First-principles data

Mo$_{2}$Si$_{3}$C$_{5}$ [R3m] by PBEsol -> lowest q = 0 optical phonon frequency ν$_{opt}$ (minus sign if imaginary) 70.29 cm^-1
Cd2SnGeAs4 [I-4] by r2SCAN+rVV10 -> B$_{0}$ 61 GPa
In$_{2}$GaSn$_{2}$ [C2/m] by r2SCAN -> EFG tensor eigenvalue V$_{zz}$ for In 5.38 ×10²¹ V/m², asymmetry parameter of the electric field gradient at In 0.60, In NQCC (absolute value) 100 MHz, maximum indium nuclear quadrupole resonance (NQR) frequency 16.3 MHz, EFG tensor eigenvalue V$_{zz}$ for Ga -2.88 ×10²¹ V/m², asymmetry parameter of the electric field gradient at Ga 0.23
Ta$_{4}$AlC$_{3}$(0001) slab [P6$_{3}$/mmc], top layer Al, then Ta by r2SCAN -> work function 4.37 eV
Zr4Fe2Ga5 [P2/m] by r2SCAN -> magnetization M 0.27 μB per atom
CaSb2S4 [C2] by r2SCAN+rVV10 -> energy offset between the first and second valence bands 0.47 eV
Ho3AlC [Pm-3m] by r2SCAN + SOC (remark: The undoped crystal's own electrons and holes change the coefficient by 10 μV/K or more up to 10²⁰ per cm³ at 300 K, up to 10²¹ at 600 K and up to 10²¹ at 900 K, and the second set's often at heavier doping and lower temperature too. Those values, of which some even have their sign reversed, hang on the overlap, and on giving electrons and holes the same relaxation time. r2SCAN can close a real gap. In the DFT code and without spin-orbit coupling, HSE06 gives these bands no gap) -> intrinsic Seebeck coefficient at 300 K -32 μV K⁻¹, intrinsic Seebeck coefficient at 600 K -27 μV K⁻¹, intrinsic Seebeck coefficient at 900 K -24 μV K⁻¹
Cs2TlAs [Amm2] by r2SCAN+rVV10 shifted to the HSE06 gap -> calculated E$_{onset}$ − E$_{g}$ 0.02 eV, direct absorption onset at α = 10 μm⁻¹ 1.40 eV, α at 589 nm (direct transitions only) 21 per μm, photovoltaic efficiency limit of a 0.5 μm film from direct optical transitions 22.4 %
CsCu2I3 [Cmcm] by r2SCAN + SOC -> r2SCAN band gap with spin-orbit coupling 2.34 eV
ScSbIn$_{2}$O$_{6}$ [R3] by PBEsol -> average volume per atom 13.0 Å³ per atom
Ba$_{3}$Ca$_{3}$Mn$_{2}$N$_{8}$ [P2$_{1}$2$_{1}$2$_{1}$] by r2SCAN -> calculated direct band gap 0.10 eV
NaAgSe [P6$_{3}$/mmc] by LDA -> lowest q = 0 optical phonon frequency ν$_{opt}$ (minus sign if imaginary) -69.14 cm^-1
RbNa$_{3}$(NO$_{3}$)$_{4}$ [R32] by r2SCAN -> energy above hull (E$_{hull}$) 22 meV atom⁻¹, cohesive energy of the solid 3.85 eV atom⁻¹, crystal density 2.40 g/cc
Sc$_{3}$HgN(310) slab [Pm$\bar{3}$m] by r2SCAN -> surface energy per unit area 1.86 J m⁻²
Be$_{2}$ZnCdSe$_{4}$ [Pm] by PBEsol -> average electronic part of the relative permittivity 6.873, n$_{∞}$ (orientational average) 2.622
LaBeTiN$_{3}$ [P2$_{1}$/m] by r2SCAN -> average Bader volume of La 18.3 Å^3, average Bader volume of Be 1.5 Å^3, average Bader volume of Ti 7.5 Å^3, average Bader volume of N 14.4 Å^3
BaPdCuSi$_{2}$ [I$\bar{4}$m2] by r2SCAN -> volume-normalised absorption cross-section of a small spherical particle in water over 400–700 nm 24 μm²/μm³, volume-normalised absorption cross-section of a small spherical particle in water over 700–1350 nm 7.8 μm²/μm³
BeGaAsTe [R3m] by r2SCAN, of the electrons alone, at long wavelengths -> linear birefringence 0.046, real part of the refractive index 3.035
Li$_{3}$Sr$_{2}$HgSb$_{4}$ [P$\bar{4}$m2] by r2SCAN+rVV10 -> L* value 65, a* 1, CIELAB b* (+ yellow, − blue) -10, C* (CIELAB color) 10
Cs$_{3}$Cu$_{2}$I [P4/mmm] by LDA -> lowest q = 0 optical phonon frequency ν$_{opt}$ (minus sign if imaginary) 21.85 cm^-1
Cu2ZnSn0.875Ge0.125S4 [I-4], random alloy by r2SCAN -> enthalpy of mixing 1.2 meV atom⁻¹, Ω (regular solution model) 0.090 eV per shared site, crystal density 4.58 g/cc, (V − V$_{Vegard}$)/V$_{Vegard}$ 0.0 %
Ag$_{2}$UO$_{4}$ [I4/mmm] by r2SCAN-L -> calculated E$_{g}$ 1.32 eV
tetragonal tungsten bronze Ba$_{3}$TiTa$_{4}$O$_{15}$ [P4/mbm] by r2SCAN -> number of electrons in occupied 2p states per O atom 5.0, occupied O 2p band center relative to the valence band maximum -2.58 eV
Tl$_{2}$AsOF$_{5}$ [I4mm] by r2SCAN+rVV10 -> electron effective mass 0.70 m_0
V$_{4}$Mo$_{2}$Al$_{3}$ [C2/m] by r2SCAN -> magnetization M 0.00 μB per atom
CoIrZnGe [F$\bar{4}$3m] by r2SCAN -> largest on-site spin moment (sphere-integrated) 1.30 μB
CuInTiTe$_{3}$ [Cmcm] by r2SCAN+rVV10 -> inverse volume compressibility 37.0 GPa
ZnSc$_{4}$N$_{2}$S [P$\bar{6}$m2] by r2SCAN -> unscreened Drude ħω_p 2.86 eV, lowest of the three principal unscreened plasma energies 1.42 eV, lowest-energy plasmon 13.99 eV, fraction of incident sunlight absorbed by an opaque specimen 55 %, VLT (10 nm film) 50 %, energy width ΔE of the hyperbolic window 0.00 eV
BaCr$_{2}$O$_{4}$ [Pmmn] by r2SCAN+U -> Ba root mean square displacement (1D RMSD) at 0 K 0.037 angstrom, Cr root mean square displacement (1D RMSD) at 0 K 0.036 angstrom, O root mean square displacement (1D RMSD) at 0 K 0.052 angstrom
NaCeP$_{2}$Se$_{6}$ [P2$_{1}$/c] by r2SCAN -> average volume per atom 26.0 Å³ per atom; vs experiment: volume 25.52 Å³/atom (293 K, diffraction)
CaB$_{3}$O$_{5}$(OH) [Pna2$_{1}$] by r2SCAN -> modulus of elasticity in shear 54.3 GPa, Young modulus 139 GPa, Poisson's ratio σ 0.28, crystal density 2.74 g/cc, inverse volume compressibility 105 GPa, elastic anisotropy index Aᵁ 0.13; vs experiment: CaB3O5(OH) (fabianite, P21/c): density 2.788 g/cm³ (calculated from lattice constants, X-ray cell)
KAgC$_{2}$ [P4/mmm], -1.5% biaxial strain parallel to (110) by r2SCAN -> lowest q = 0 optical phonon frequency ν$_{opt}$ (minus sign if imaginary) 64.42 cm^-1